Calculated properties

With DD-RSH-CAM with spin-orbit coupling, we obtain for CsRbAg2H4 in I-4 a theoretical band gap of 4.1 eV.
With PET-MAD, harmonic (on a structure that the potential relaxed and DFT didn't), we obtain for Ba1 Hg1 O2 in P6$_{3}$/mmc, No. 194 a lowest optical phonon at Γ (negative if imaginary) by a learned potential of 25 cm⁻¹, a highest phonon at Γ without the LO shift by a learned potential of 748 cm⁻¹, a lowest phonon among the waves that double the cell (negative if imaginary) by a learned potential of 13 cm⁻¹, a most imaginary phonon (negative, or 0 if there is none) by a learned potential of 0 cm⁻¹, a top of the phonon spectrum by a learned potential of 748 cm⁻¹ and a mean phonon frequency by a learned potential of 234 cm⁻¹.
With DFT (PBEsol), we obtain for B1 Li1 Mg1 in F$\bar{4}$3m, No. 216 (wavelength: 250, thickness: 10) a yellowness b* of 34, a chroma C* of 35, a share of sunlight that a flat surface absorbs of 21 %, a transmittance of daylight through a film 10 nm thick of 65 %, a width of the hyperbolic range of photon energy of 0.00 eV and a contrast of the reflectance between polarisations at 250 nm of 0 points.
Calculations on Th2Zn17-type Th$_{2}$Co$_{17}$ with r2SCAN meta-GGA yield a theoretical band gap of 0.0 eV.
Calculations on BN in F-43m (-3% biaxial strain in the (001) plane) with PBE+D3(BJ) (remark: without LO-TO splitting) yield a highest zone-center phonon of 1113 cm⁻¹. When unstrained BN (zinc blende (cubic), F-43m) is measured, the highest zone-centre phonon is 1056 cm⁻¹ (Raman scattering).
With HSE06 hybrid DFT, we obtain for Cu1 S2 Tl1 Zn1 in I$\bar{4}$m2, No. 119 a theoretical band gap of 1.8 eV.
With r2SCAN+rVV10, we obtain for ordered TlNiBr$_{0.5}$Cl$_{2.5}$ in P4/mmm, No. 123 a magnetic moment of 0.0 μB per atom.
With r2SCAN meta-GGA, we obtain for Bi1 Pd2 Sb1 in P$\bar{6}$m2, No. 187 (species: O2) an energy given off on taking up O2 of 4.28 eV per molecule and a mass that the first step takes up as O2 of 3.5 %.
With DFT (PBE), we obtain for pyrite-type rhodium ditelluride a theoretical band gap of 0.0 eV. When RhTe2 (Pa-3) is measured, the band gap is 0 eV (a metal, no gap).
Calculations on ordered CuGa$_{0.5}$Al$_{0.5}$S$_{2}$ in P$\bar{4}$2c, No. 112 with HSE06 hybrid DFT yield a theoretical least direct gap of 2.20 eV.
Calculations on LiGa3 in Pm-3m with PET-OMAD-S (machine-learned potential) yield a shear modulus (Hill average) of 16.51 GPa, a Young's modulus (Hill average) of 45.67 GPa, an elastic constant C11 of 93.26 GPa, an elastic constant C12 of 50.95 GPa, an elastic constant C44 of 13.98 GPa and a Poisson's ratio (Hill average) of 0.383.
Calculations on L12 scandium trialuminide with WC yield a theoretical band gap of 0.0 eV.
Calculations on Ge1 Si1 V1 in I4mm, No. 107 with PET-OMAD-S (machine-learned potential) yield a formation energy of -0.4 eV per atom.
With PBEsol+DMFT at 600 K, we obtain for cobalt metaborate in I$\bar{4}$, No. 82 (double counting: following, kelvin: 600) a magnetic ions' share of the states at the poorer edge of the gap by DMFT, taken as 0 if there is no gap or a wide band sets it of 93 % and a mean lasting moment of the Co atoms by DMFT of 2.9 μB.
Calculations on Co4 Cu1 La1 in P$\bar{6}$m2, No. 187 with DFT (PBE) yield a largest atomic moment of 1.46 μB, a magnetisation of 0.68 T, a size of the spin polarisation at Fermi level of 69 % and a lead of parallel spins over the best other order of 55 meV per magnetic atom.
Calculations on the calcium molybdate(001) surface in I4$_{1}$/a, No. 88 (11.1 Å film) with PET-OMAD-S (machine-learned potential) yield a surface energy of 0.5 J/m².